First-principles data

crystal	space group	theory	estimated Stokes shift of the Ce³⁺ emission [eV]	estimated FWHM of each of the two Ce³⁺ emission bands at 300 K [meV]
tetragonal Cs₂CaF₄	I4/mmm, #139	an estimate of Ce³⁺'s light (PBEsol ΔSCF and a learned potential's force constants)	0.24	197